DFT results

r2SCAN gives the neutral point defect Au_Ag in PtAu4Ag in Cmmm (36-atom cell, μ_i = μ_i(pure element)) a formation enthalpy of 0.21 eV.

r2SCAN predicts that Ca7Ga3N2 in Cmmm has a V/N of 23.1 Å3/atom.

r2SCAN gives Ti5Ga3Al in P6_3/mcm a D_calc of 5.51 g cm⁻³.

r2SCAN gives RbLi2BN2 in I4/mmm a heat of formation of -0.81 eV per atom.

r2SCAN predicts that Y5Tl4In in P4/mmm has a net spin magnetic moment including spin–orbit interaction of 0.07 μB per formula unit.

r2SCAN gives EuSnF7 in P2_1 (at a temperature of 300 K) a frequency ω at which the normalized cumulative κ_L of 100 nm grains reaches 50% of 74 cm-1 and a frequency ω at which the normalized cumulative κ_L of 100 nm grains reaches 90% of 409 cm-1.

r2SCAN+U predicts that Sr3AlV2O9 in P-3m1 has a magnetic moment of 0.07 Bohr magnetons per atom.

r2SCAN+rVV10 predicts that Ag2BeSnSe4 in I-4 (at 300 K) has a median MFP of heat-carrying phonons of 7.1 nm, a median velocity of the phonons responsible for heat conduction of 1.3 km/s and a median lifetime of heat-carrying phonons of 5.3 ps.

SG4 gives NaZn2AlSe4 in I-42m a directionally averaged hole effective mass (harmonic mean) of 0.360 m_0, a Hill shear modulus of 15.04 GPa, a Young's modulus (Voigt–Reuss–Hill average) of 41.05 GPa, a C11 of 69.79 GPa and a C12 of 42.53 GPa.

r2SCAN predicts that Ca8Zn4Ge5Si3O28 in P1 has a Si 3p orbital occupancy per atom of 0.9, an occupied Si 3p band center relative to the valence band maximum of -3.91 eV, an O 2p orbital occupancy per atom of 5.2 and an occupied O 2p band center relative to the valence band maximum of -2.26 eV.

r2SCAN predicts that V2MoAu in P4/nmm has a Drude plasma energy ħΩ_p of 3.30 eV, a Fermi-surface rms average of v_F of 3.18 ×10⁵ m/s, a product of resistivity and mean free path of 16.8 ×10⁻¹⁶ Ω m², a lowest Drude plasma frequency of 3.23 eV, a max. plasma freq. of 3.33 eV and a resistivity–mean free path product along the best axis of 15.4 ×10⁻¹⁶ Ω m².

HSE06 + spin-orbit coupling gives conduction-band electrons in BaAg2SiTe3Se in P1 a peak τ-scaled power factor σS²/τ at room temperature under the constraint abs(S) ≥ 100 μV K⁻¹ of 2.6 ×10¹⁰ W/(m K² s), a peak τ-scaled power factor σS²/τ at 600 K under the constraint abs(S) ≥ 100 μV K⁻¹ of 7.0 ×10¹⁰ W/(m K² s) and a peak τ-scaled power factor σS²/τ at 900 K under the constraint abs(S) ≥ 100 μV K⁻¹ of 15 ×10¹⁰ W/(m K² s).

HSE06 predicts that BaSm2PdO5 in P4/mbm (remark: 4f levels left out) has a calculated bandgap of 4.03 eV.

HSE06 predicts that Rb3KBr4 in Pm-3m has a calculated minimum vertical gap between the valence and conduction bands of 5.54 eV, a calculated band gap with SOC of 5.36 eV and a calculated direct band gap with SOC of 5.36 eV.

HSE06 + spin-orbit coupling predicts that iridarsenite (IrAs2) in P21/c has a Seebeck coefficient along the most conductive principal axis at 600 K without doping of 679 uV/K, a Seebeck coefficient along the most conductive principal axis at 900 K without doping of 424 uV/K, a S (undoped, second-best conducting axis, 600 K) of 699 uV/K, a S (undoped, second-best conducting axis, 900 K) of 477 uV/K, a S (undoped, third-best conducting axis, 600 K) of 515 uV/K and a S (undoped, third-best conducting axis, 900 K) of 300 uV/K.

r2SCAN predicts that Rh2Pd4Pt5 in C2/m has a N(E_F) with SOC of 1.22 per eV per atom.

r2SCAN gives Ge3O4 in P42/mbc a V/N of 13.0 Å3/atom.

r2SCAN gives ilmenite-type zinc metatitanate in R-3 (+2.4% (0001) biaxial strain, out-of-plane dimension fixed) a static dielectric constant κ of 31.3. In experiments on unstrained ZnTiO3 (ilmenite, R-3), the static permittivity is 21 (ceramic, microwave, about 10 GHz).

r2SCAN gives CeAc2CuS5 in Cmc2_1 a V_zz at the Cu nucleus of 3.68 ×10²¹ V/m², a (V_xx − V_yy)/V_zz at the Cu site of 0.05, a Cu quadrupolar coupling constant C_Q (absolute value) of 19.6 MHz and a Cu NQR frequency ν_NQR (highest line) of 9.80 MHz.

r2SCAN + spin-orbit coupling gives ScCo4Ge2 in P42/mnm a spin magnetization μ₀M of 0.78 T.

PET-OMAD-S (machine-learned potential) predicts that Cu3Sn in Pm-3m has a B_0 of 113 GPa. In experiments on Cu3Sn (Pmmn), the bulk modulus is 113.8 GPa (ultrasonic pulse-echo).

r2SCAN with hybrid band edges predicts that amorphous B0.8Ti0.2O1.16N0.29 on GaN (remark: a learned potential made the glass) has a ΔE_v (barrier for holes from GaN into B0.8Ti0.2O1.16N0.29) of 0.512 eV.

r2SCAN gives V10Ge7 in P-31m a partial DOS of V 3d states at E_F per eV and V atom of 0.93, a partial DOS of Ge 4s states at E_F per eV and Ge atom of 0.008 and a partial DOS of Ge 4p states at E_F per eV and Ge atom of 0.066.

HSE06 + spin-orbit coupling gives holes in Ba3Sb2P in P-62m a Seebeck coefficient α for a doping density of 1e+18/cm³ at 900 K of -238 uV/K, a Seebeck coefficient α for a doping density of 1e+19/cm³ at 900 K of 290 uV/K, a Seebeck coefficient α for a doping density of 1e+20/cm³ at 900 K of 206 uV/K and a Seebeck coefficient α for a doping density of 1e+21/cm³ at 900 K of 67 uV/K.